formula & symmetry & system & functional & volume [Å³/atom] & measured \\
\hline
InGa₄P₃As₂ & R3m, no. 160 & uniaxial [112̄0] strain of +1.5% & PBEsol & 22.3 & - \\
MoPt2-type VPt₂ & Immm, no. 71 & (001) biaxial strain, ε = +2% & PET-MAD-S 1.6 (machine-learned potential) & 14.7 & unstrained VPt2 (Immm): volume 14.39 Å³/atom (diffraction) \\
CeCo9Si4 & I4/mcm & - & r2SCAN & 12.2 & - \\
Sr₂ScO₃Cl & P4/nmm, no. 129 & uniaxial [110] strain of +1.5% & r2SCAN & 16.9 & - \\
Mn6Sn2B & Fm-3m & - & r2SCAN & 15.1 & - \\
Pt2RhO6 & C2/m & - & r2SCAN+rVV10 & 11.6 & - \\
LaFe₂Al & Pmma, no. 51 & - & r2SCAN & 19.1 & - \\
Y₂ScZn₆Al₆ & Fmmm, no. 69 & - & r2SCAN+rVV10 & 17.6 & - \\